First-principles data

According to r2SCAN+rVV10, monoclinic K3PmY2S6 (space group No. 12) has a cell volume per atom of 26 Å3/atom.
At the r²SCAN level, monoclinic AgGaGe2O6 (space group No. 15) shows a cell volume per atom of 14 Å3/atom.
At the r2SCAN + spin-orbit coupling level, monoclinic SnGe3S4 (space group No. 6) (remark: The undoped crystal's own electrons and holes change the coefficient by 10 μV/K or more up to 10¹⁸ per cm³ at 900 K, and the second set's often at heavier doping and lower temperature too. Those values hang on the gap, and on giving electrons and holes the same relaxation time. r2SCAN usually makes a gap too narrow. HSE06 gives these bands a gap of 1.45 eV) shows an intrinsic Seebeck coefficient along the direction of highest electrical conductivity at 600 K of -418 uV/K, an intrinsic Seebeck coefficient along the direction of highest electrical conductivity at 900 K of -362 uV/K, a S (undoped, second-best conducting axis, 600 K) of -642 uV/K, a S (undoped, second-best conducting axis, 900 K) of -480 uV/K, a thermopower S at 600 K (undoped, direction of third-highest electrical conductivity) of 285 uV/K and a thermopower S at 900 K (undoped, direction of third-highest electrical conductivity) of 161 uV/K.
According to r²SCAN, tetragonal lutetium disilicate (Lu2Si2O7) (space group No. 96) has a wavenumber of the most intense Raman band of 991 1/cm, a % of total integrated Raman intensity in the dominant peak of 10, a Raman scattering efficiency of the most intense mode of 12 ×10⁻⁹ per cm per sr, a total Raman scattering efficiency of 120 ×10⁻⁹ per cm per sr and an average electronic contribution to the dielectric constant of 3.29.
At the r2SCAN+rVV10 level, tetragonal Cs3PCl7 (space group No. 127) shows an E_form of -1.6 eV/atom.
According to r2SCAN+U, monoclinic NaLiNi(PO4)F (space group No. 14) has a G of 49.3 GPa, a modulus of elasticity of 126 GPa, a Poisson's ratio ν of 0.28, a density ρ of 3.54 g/cm³, an incompressibility K of 95.8 GPa and an elastic anisotropy (universal index) of 0.12.
At the r2SCAN+U and HSE06 level, orthorhombic Mg14NiMnO16 (space group No. 47) shows a frequency of the strongest IR mode of 388 1/cm, an integrated molar absorption coefficient of the strongest IR band of 5942 km/mol, a total infrared absorption intensity of 19172 km/mol and an ωLO,max of 709 1/cm.
At the GGA-PBEsol level, trigonal Mg2Cd6S5Se3 (space group No. 156) shows an E_form of -0.8 eV/atom.
According to rSCAN, orthorhombic CaSn2S4 (space group No. 40) has an E_form of -1.0 eV/atom.
At the r2SCAN+rVV10 with HSE06 band edges level, Se on Cl's site in C7H6Cl2N4 (space group P21/c) (site 4e at 0.39 0.1 0.78) shows a 0–0 transition energy for hole capture starting from charge state -1 of 2.35 eV, a relaxation energy for hole capture in charge state -1 of 0.22 eV, an avg. phonon energy (h⁺ capture at q = -1) of 97 meV, a classical barrier for nonradiative hole capture in charge state -1 of 5.20 eV, an emission peak energy for radiative hole capture in charge state -1 of 2.13 eV and a PL FWHM (300 K, hole capture, initial charge -1) of 0.35 eV.
According to r2SCAN+rVV10, orthorhombic Cs2HfS3 (space group No. 63) (at T = 300 K) has a median MFP of heat-carrying phonons of 4.4 nm, a v_median of heat-carrying phonons of 1.8 km/s and a median relaxation time of heat-carrying phonons of 1.9 ps.
At the r²SCAN level, Cu2ZnO4 (space group R3m) shows a Cu 3d orbital occupancy per atom of 9.0, a Cu 3d-band center vs. EF (occupied states) of -3.32 eV, a Zn 3d orbital occupancy per atom of 9.9, a Zn 3d-band center vs. EF (occupied states) of -4.85 eV, an O 2p orbital occupancy per atom of 5.1 and an O 2p-band center vs. EF (occupied states) of -3.37 eV.
At the r2SCAN+rVV10 level, monoclinic CsC4O3SF9 (space group No. 4) (remark: without LO-TO splitting) shows a highest-frequency Γ mode without LO–TO splitting of 1337 1/cm.
At the r²SCAN level, trigonal Ba3MgRe2O9 (space group No. 164) shows an E_form of -2.6 eV/atom.
At the r²SCAN level, triclinic FePt8 (space group No. 2) shows a net magnetic moment μ of 0.6 μ_B/atom.
At the r²SCAN level, the (10-17) face of rhombohedral Ti2CO (space group No. 166) shows a workfunction of 3.3 eV.
At the r2SCAN, of the electrons alone, at long wavelengths level, Y3Ga5O12 (space group Ia-3d) shows a birefringence of 0.000 and a refr. index of 1.959. Experiment gives it a refractive index of 1.93 (single crystal, at 633 nm).
According to r2SCAN+U, rhombohedral InCrF6 (space group No. 148) (at T = 300 K) has a lattice thermal conductivity along the a axis of 5.5 W/(m·K), a lattice thermal conductivity along [010] of 5.5 W/(m·K) and a lattice thermal conductivity κl in the c direction of 8.2 W/(m·K).
At the GGA-PBEsol level, a neutral S interstitial in Hg2Zn2S3Se (space group Cm) (32-atom cell, from the pure elements) shows a defect formation enthalpy ΔHf of 1.5 eV.
According to HSE, triclinic iron(II) pyroborate (Fe2B2O5) (space group No. 2) has a theoretical Eg^dir of 3.62 eV. Experimentally, it has a band gap of 3.6 eV (absorption edge from diffuse reflectance).
According to MACE-MPA-0 (machine-learned potential), trigonal CoNi3Cu2 (space group No. 156) has a wavenumber of the lowest-lying optical phonon at the Brillouin zone centre (negative if imaginary) of 69.60 1/cm.
According to HSE, cubic Ba4PuNb3O12 (space group No. 229) has a theoretical band gap in one spin channel of 4.20 eV.
According to r2SCAN+rVV10, the 121Sb Mössbauer spectrum of Sr6SbP2Cl3 (space group C2/m) has an antimony isomer shift referenced to InSb of 1.55 mm/s, an e²qQ for Sb of -3.75 mm/s, a principal component of the electric field gradient at the antimony site of 8.56 ×10²¹ V/m² and a (Vxx − Vyy)/Vzz at the Sb site of 0.44.
At the r²SCAN level, Co (space group Fm-3m) shows a √⟨u²⟩ per Cartesian component for Co at 298 K of 0.063 angstrom.
According to HISS, GeAs (space group I4mm) has a theoretical band gap of 0.0 eV. Measurements on GeAs (monoclinic layered, C2/m) find a band gap of 0.8 eV (single crystal, 77 K, scanning tunnelling spectroscopy).
At the r2SCAN+U and HSE06 level, monoclinic MgMnO(PO4) (space group No. 9) (remark: signs depend on the cell's orientation) shows an e11 component of the piezoelectric stress tensor of -0.56 C/m2, an e12 component of the piezoelectric stress tensor of -0.18 C/m2, an e13 component of the piezoelectric stress tensor of 0.04 C/m2, an e15 component of the piezoelectric stress tensor of -0.04 C/m2, an e24 component of the piezoelectric stress tensor of -0.29 C/m2 and an e26 component of the piezoelectric stress tensor of 0.10 C/m2.
At the r2SCAN+U level, monoclinic Rb2NpCl4F2 (space group No. 12) shows a spontaneous magnetization of 0.14 T.
At the PBE0 level, vanadium incorporated on the nickel sublattice in 2H-barium nickel trioxide (1 out of 6) (remark: doubtful: the run may have ended in a false, metastable or unconverged electronic or spin state) shows a theoretical largest energy gap near the Fermi level of 2.341 eV and a theoretical E_gap (HOMO-LUMO) of 0.000 eV.
According to r²SCAN, Sr2Ag3Au (space group Cm) has a stiffness matrix element C11 of 76.0 GPa, a stiffness matrix element C12 of 41.1 GPa, a stiffness matrix element C13 of 34.0 GPa, a stiffness matrix element C22 of 89.4 GPa, a stiffness matrix element C23 of 43.3 GPa and a stiffness matrix element C33 of 68.3 GPa.
At the r2SCAN + spin-orbit coupling level, monoclinic Ga2Se2S (space group No. 9) shows an undoped conductivity σ divided by scattering time τ at 900 K of 0.00032 ×10¹⁸ per Ω m s.
At the r2SCAN+rVV10 with HSE06 band edges level, La2Hf2O7(110) (Fd-3m) grown on BaTe3(100) (P-421m) shows an Ev(film) - Ev(substrate) of -2.46 eV and an Ec(film) - Ec(substrate) of 2.06 eV.
According to HSE, interstitial carbon (C_i) in 2H-tungsten(IV) selenide has a 0–0 transition energy for hole capture starting from charge state -1 of 0.87 eV, a relaxation energy for hole capture in charge state -1 of 0.58 eV, an avg. phonon energy (h⁺ capture at q = -1) of 18 meV, a lower-bound estimate of the Huang–Rhys parameter S for hole trapping in charge state -1 of 32.1 and a classical barrier for nonradiative hole capture in charge state -1 of 0.04 eV.